First-principles data

MnBiO₃ (C2/c, No. 15) by a Pourbaix diagram (r2SCAN+U, with tabulated energies of ions and oxides) => worst-case fractional loss of atoms except O and H by dissolution or volatilisation at pH 0 for potentials from 1.23 to 1.8 V 100 %, V(O-containing solid products)/V(parent) at maximum ΔG_pbx over 1.23 to 1.8 V, pH 0 0.7, worst-case Pourbaix instability (pH = 0, E = 1.23 to 1.8 V) 0.43 eV per atom